Computed values

Task: estimate the PBEsol result for SrCu4P2 (R-3m, #166).
Answer: volume per atom 15 Å^3/atom

Q: What does r2SCAN+rVV10 give for MnSTe (P-6m2, #187) (remark: not the ground state)?
A: The volume per atom is 22 Å^3/atom.

Task: estimate the HSE06 result for SrPtCuZn (R3m, #160) (+1.6% [1-100] uniaxial strain).
Answer: volume per atom 22 Å^3/atom

Task: estimate the r2SCAN result for HfRhCuZn (I-4m2, #119).
Answer: volume per atom 15 Å^3/atom

Task: estimate the r2SCAN result for K3Cu3P2 (R-3m) (at 2 GPa).
Answer: volume per atom 22 Å^3/atom
Experiment gives K3Cu3P2 (R-3m) at ambient pressure a volume of 23.53 Å³/atom (diffraction).

Q: What does r2SCAN+rVV10 give for 1T-SiTe2 (P-3m1) (no spin)?
A: The volume per atom is 28 Å^3/atom.

Q: What does r2SCAN give for Mg2Cu3Ge (R-3m)?
A: The volume per atom is 15 Å^3/atom.

Q: What does PBEsol give for Mg4HgO5 (I4/m)?
A: The volume per atom is 11 Å^3/atom.

Task: estimate the r2SCAN result for Cu2Be3B (R-3m).
Answer: volume per atom 8 Å^3/atom

Task: estimate the r2SCAN+rVV10 result for CsLiGa2Te2Se2 (P2, #3).
Answer: volume per atom 33 Å^3/atom

Task: estimate the r2SCAN result for Ag5Sn (C2, #5) ((100) in-plane biaxial strain of -1%).
Answer: volume per atom 18 Å^3/atom

Task: estimate the r2SCAN result for CrCoB3 (Cmcm, #63).
Answer: volume per atom 8 Å^3/atom

Q: What does r2SCAN give for BaMg2Si2O7 (Cmcm, #63)?
A: The volume per atom is 14 Å^3/atom.
In the lab, BaMg2Si2O7 (C2/c) shows a volume of 13.19 Å³/atom (diffraction).

Task: estimate the mBEEF result for Mg3HgTe3Se (R3m, #160).
Answer: volume per atom 32 Å^3/atom

Task: estimate the r2SCAN result for Al10Si2O19 (Pm, #6).
Answer: volume per atom 11 Å^3/atom

Q: What does SCAN give for L12 HfIr3 (at 2 GPa)?
A: The volume per atom is 15 Å^3/atom.
In experiments on HfIr3 (Pm-3m) at ambient pressure, the volume is 15.13 Å³/atom (diffraction).

Q: What does r2SCAN give for BiGaSnO5 (C2/c, #15)?
A: The volume per atom is 13 Å^3/atom.

Task: estimate the PBEsol result for zinc-blende CdSe (F-43m, #216).
Answer: volume per atom 28 Å^3/atom
Experiment gives CdSe (P63mc) a volume of 28.05 Å³/atom (diffraction).

Task: estimate the r2SCAN result for NaAu(IO3)4 (P21/c).
Answer: volume per atom 15 Å^3/atom
In the lab, it shows a volume of 15.13 Å³/atom (293 K, diffraction).

Q: What does r2SCAN+rVV10 give for a statistically disordered mixed crystal of TixZr1−xS2 (x = 0.359) (P-3m1, #164)?
A: The volume per atom is 22 Å^3/atom.

Task: estimate the r2SCAN result for V3Ag (Pm-3m).
Answer: volume per atom 14 Å^3/atom

Task: estimate the r2SCAN result for BaMgAgGa (R3m, #160) (+2.4% [0001] uniaxial strain).
Answer: volume per atom 29 Å^3/atom

Task: estimate the optB88-vdW result for Tl2CdZnF6 (P4/mmm, #123) ((001) in-plane biaxial strain of +1.2%).
Answer: volume per atom 16 Å^3/atom

Task: estimate the r2SCAN+rVV10 result for LiNpBr6 (R-3, #148).
Answer: volume per atom 30 Å^3/atom

Task: estimate the r2SCAN result for CaYbH2Cl2 (P4mm).
Answer: volume per atom 16 Å^3/atom

Task: estimate the r2SCAN result for NbAl2 (Cmmm, #65).
Answer: volume per atom 16 Å^3/atom

Q: What does r2SCAN give for AgF2 (P21/c, #14) ((001) in-plane biaxial strain of +0.5%)?
A: The volume per atom is 15 Å^3/atom.
Experiment gives unstrained AgF2 (Pbca) a volume of 13.80 Å³/atom (diffraction).

Q: What does B3LYP give for YGa2 (P6/mmm, #191)?
A: The volume per atom is 22 Å^3/atom.
When YGa2 (P6/mmm) is measured, the volume is 21.05 Å³/atom (diffraction).

Task: estimate the PET-OMAD-S (machine-learned potential) result for BaZrS3 (C2/m).
Answer: volume per atom 25 Å^3/atom

Q: What does r2SCAN give for ordered Mg0.125Zn0.875O (Cm, #8)?
A: The volume per atom is 12 Å^3/atom.

Task: estimate the PBEsol result for Nb5Ir (Cmmm, #65) (at 4 GPa).
Answer: volume per atom 16 Å^3/atom

Q: What does r2SCAN give for ordered In0.25Al0.75N (P3m1, #156)?
A: The volume per atom is 12 Å^3/atom.